DFT results

## CaYSbO (P4/nmm)
DFT-HSE06 results
calculated E_gap with SO coupling: 0.00 eV

## TlLaO (P4/nmm)
DFT-HSE06 results
calculated E_gap with SO coupling: 0.00 eV

## La2Rh4AgSn3 (P-4m2)
DFT-r2SCAN results
calculated E_gap with SO coupling: 0.00 eV

## tantalum dioxide (TaO₂) (I4₁/amd)
DFT-HSE06 results
calculated E_gap with SO coupling: 0.00 eV
observed: TaO2 (P42/mnm): band gap 0.3 eV (film, spectroscopic ellipsometry)

## BaMg₄₀Zn₇N₃₂ (Imm2)
r2SCANh results
calculated E_gap with SO coupling: 1.58 eV
mass density: 3.37 g/cm³
E_hull (compound itself excluded from the hull): 156 meV atom⁻¹

## Ba₃Pt₄In₂ (C2/m)
DFT-r2SCAN results
calculated E_gap with SO coupling: 0.00 eV

## CoAu4Zn5 (P4/mmm)
DFT-r2SCAN results
calculated E_gap with SO coupling: 0.00 eV

## Y₁₁Al₂₃Ge₂N₃₆ (P1)
r2SCANh results
calculated E_gap with SO coupling: 2.13 eV
mass density: 4.21 g/cm³
E_hull (compound itself excluded from the hull): 117 meV atom⁻¹

## BaSr₂SnO (P4/mmm)
DFT-HSE06 results
calculated E_gap with SO coupling: 0.00 eV

## La₂RhIrGa₄ (Amm2)
DFT-r2SCAN results
calculated E_gap with SO coupling: 0.00 eV

## Ba2AgSn7 (P-4m2)
DFT-r2SCAN results
calculated E_gap with SO coupling: 0.00 eV

## Pd₃Pt₂Sb₂ (C2/m)
DFT-r2SCAN results
calculated E_gap with SO coupling: 0.00 eV

## thorium sesquiselenide (Th₂Se₃) (Pnma)
r2SCAN+rVV10 results
calculated E_gap with SO coupling: 0.00 eV

## bismuth arsenide (BiAs) (Fm3̄m)
DFT-HSE06 results
calculated E_gap with SO coupling: 0.12 eV

## VFe₂Ir₅ (Fmm2)
DFT-r2SCAN results
calculated E_gap with SO coupling: 0.00 eV

## YbHfP2 (R-3m)
DFT-HSE06 results
calculated E_gap with SO coupling: 0.00 eV

## KTlSn (C2/m)
DFT-r2SCAN results
calculated E_gap with SO coupling: 0.00 eV

## La2CuSn3 (Fmmm)
DFT-r2SCAN results
calculated E_gap with SO coupling: 0.00 eV

## L21 Cu₂HfAl
DFT-r2SCAN results
calculated E_gap with SO coupling: 0.00 eV

## In₀.₅₁₁Ga₀.₄₈₉Sb (F4̄3m), random-alloy phase
DFT-HSE06 results
calculated E_gap with SO coupling: 0.28 eV
calculated E_g bowing factor: 0.46 eV

## Hf2CuSi (P21/m)
DFT-r2SCAN results
calculated E_gap with SO coupling: 0.00 eV

## BaSnO3 (Pm-3m)
DFT-HSE06 results
calculated E_CBM − E_VBM with spin-orbit coupling: 2.59 eV
observed: band gap 3.0 eV (cubic perovskite, indirect, approximate)

## Tl₂Mn₂SnS₆ (C2/m)
DFT-r2SCAN results
calculated E_gap with SO coupling: 0.00 eV

## Ta2Nb5 (R-3m)
DFT-r2SCAN results
calculated E_gap with SO coupling: 0.00 eV